Simulation summary

Q: What does r2SCAN, harmonic give for LiSrBi (P4/nmm) (element: Sr)?
A: The first phonon band gap edge ratio from r2SCAN (upper/lower, 1 when there is no gap) is 2.12, the r2SCAN ZPE is 28.2 meV/atom, the phonon entropy at 298 K calculated with r2SCAN is 119.1 J/(mol K), the r²SCAN-calculated harmonic lattice heat capacity Cv at 298 K is 70.2 J/(mol K), the average vibrational frequency of Sr (r2SCAN) is 94 1/cm and the one-dimensional root-mean-square displacement of strontium at 298 K from r2SCAN is 0.118 Å.

Q: What does DFT (PBEsol) give for cubic ruthenium ditelluride (RuTe2)?
A: The lowest optical phonon frequency at Γ (imaginary shown as negative) is 100.9 1/cm, the mean coefficient of linear thermal expansion at T = 300 K is 6.995 ppm/°C, the Grüneisen coefficient at a temperature of 300 K is 1.522, the heat capacity Cp at 300 K is 71.25 J/(mol K) and the entropy S at T = 298.15 K is 96.54 J/(mol K).
Experimentally, RuTe2 (Pa-3) has a heat capacity of 72.42 J/(mol K) (powder, 298.15 K, adiabatic calorimetry) and a standard entropy of 94.95 J/(mol K) (powder, 298.15 K, adiabatic calorimetry).

Q: What does PET-OMAD-S (machine-learned potential) give for PdRu3 (Pm-3m, cubic)?
A: The mean coefficient of linear thermal expansion at T = 300 K is 9.104 ppm/°C, the Grüneisen coefficient at a temperature of 300 K is 2.749, the heat capacity Cp at 300 K is 96.56 J/(mol K) and the entropy S at T = 298.15 K is 127.04 J/(mol K).

Q: What does PBEsol, harmonic, at constant volume give for CaGeO3 (R-3c)?
A: The harmonic lattice specific heat at 298 K computed with the PBEsol functional is 97.0 J/(mol K).

Q: What does PET-OMAD-S (machine-learned potential) give for C (Fd-3m) (at 3 GPa)?
A: The mean coefficient of linear thermal expansion at T = 300 K is 1.283 ppm/°C, the Grüneisen coefficient at a temperature of 300 K is 0.874, the heat capacity Cp at 300 K is 6.454 J/(mol K) and the entropy S at T = 298.15 K is 2.479 J/(mol K).
As measured, C (diamond, Fd-3m) at ambient pressure has a linear thermal expansion coefficient of 1 10⁻⁶/K (below 500 C), a Grüneisen parameter of 1.1 (derived from expansion, compressibility and heat capacity), a heat capacity of 6.25 J/(mol K) (298 K, type 1) and a standard entropy of 0.568 cal/(mol K) (298 K).

Task: estimate the PBEsol, harmonic result for perovskite sodium antimonate (NaSbO3).
Answer: PBEsol first phonon gap edge ratio (upper/lower, 1 if gapless) 1.17, E_ZPE from PBEsol phonons 62.5 meV/atom, PBEsol vibrational entropy S_vib at 298 K 100.0 J/(mol K) and harmonic lattice specific heat at 298 K computed with the PBEsol functional 98.5 J/(mol K)

Q: What does a learned potential, harmonic, on a structure that the potential relaxed and DFT didn't give for TiSiAs (P4/nmm, tetragonal)?
A: The first phononic band gap edge ratio from a machine-learned interatomic potential (upper/lower, 1 when there is no gap) is 1, the zero-point energy from a machine-learned potential is 44.3 meV/atom and the vibrational entropy at 298 K by a learned potential is 74.7 J/(mol K).

Task: estimate the PET-OMAD-S (machine-learned potential) result for Ba2CuO2I (R-3m).
Answer: lowest optical phonon frequency at Γ (imaginary shown as negative) 39.28 1/cm, mean coefficient of linear thermal expansion at T = 300 K 13.54 ppm/°C, Grüneisen coefficient at a temperature of 300 K 1.180, heat capacity Cp at 300 K 137.34 J/(mol K) and entropy S at T = 298.15 K 227.34 J/(mol K)

Task: estimate the PBEsol, harmonic result for Cu2RbSi (R-3m, rhombohedral).
Answer: PBEsol first phonon gap edge ratio (upper/lower, 1 if gapless) 1.28, E_ZPE from PBEsol phonons 29.8 meV/atom and PBEsol vibrational entropy S_vib at 298 K 152.4 J/(mol K)

Task: estimate the PET-OMAD-S (machine-learned potential) result for AlGa2InAs4 (P-42m, tetragonal).
Answer: lowest optical phonon frequency at Γ (imaginary shown as negative) 50.13 1/cm, mean coefficient of linear thermal expansion at T = 300 K 4.852 ppm/°C, Grüneisen coefficient at a temperature of 300 K 0.551, heat capacity Cp at 300 K 186.16 J/(mol K) and entropy S at T = 298.15 K 274.64 J/(mol K)

Q: What does DFT (PBEsol) give for GaAlAu (F-43m, cubic)?
A: The mean coefficient of linear thermal expansion at T = 300 K is 11.95 ppm/°C, the Grüneisen coefficient at a temperature of 300 K is 1.774, the heat capacity Cp at 300 K is 72.45 J/(mol K) and the entropy S at T = 298.15 K is 106.26 J/(mol K).

Q: What does PET-OMAD-S (machine-learned potential) give for layered RhLiO2 (R-3m, rhombohedral)?
A: The entropy S at T = 298.15 K is 69.84 J/(mol K).